DFT results

Calculations on Pr₃AsS₅Cl₂ (No. 9) with DFT-r2SCAN yield a volume of 24.7 Å³ per atom.

With r2SCANh, we obtain for La₁₄Ti₁₂O₄₅ (No. 149) a volume of 12.3 Å³ per atom.

Calculations on Nb₃Pd₄C₃ (No. 129) with DFT-r2SCAN yield a volume of 13.1 Å³ per atom.

Calculations on fluorite-type CoSi₂ (No. 225) (+2% (110) biaxial strain) with DFT-PBEsol yield a volume of 12.7 Å³ per atom. As measured, unstrained CoSi2 (Fm-3m) has a volume of 12.87 Å³/atom (diffraction).

With DFT (LDA), we obtain for Pb₂CdI₆ (No. 162) a volume of 36.5 Å³ per atom.

Calculations on Sn₂SiS₆ (No. 72) with r2SCAN+rVV10 yield a volume of 26.8 Å³ per atom.

Calculations on Sc₂YS (No. 166) with SevenNet-l3i5 (machine-learned potential) yield a volume of 24.0 Å³ per atom.

With DFT-PBEsol, we obtain for Sn₂GeSi₅ (No. 111) (uniaxial strain ε = +3% along [110]) a volume of 24.0 Å³ per atom.

Calculations on K₅BaZrAs₄ (No. 9) with r2SCAN+rVV10 yield a volume of 35.3 Å³ per atom.

With DFT-HSE06, we obtain for La₃BiS₃ (No. 12) a volume of 34.0 Å³ per atom.

With optB86b-vdW, we obtain for β-Sn (No. 141) (uniaxial strain ε = -3.6% along [100]) a volume of 27.6 Å³ per atom. Experiment gives unstrained Sn (I41/amd) a volume of 27.06 Å³/atom (298 K, diffraction).

Calculations on TiMo2Ru (Immm) with PET-MAD-S 1.6 (machine-learned potential) yield a volume of 15.2 Å³ per atom.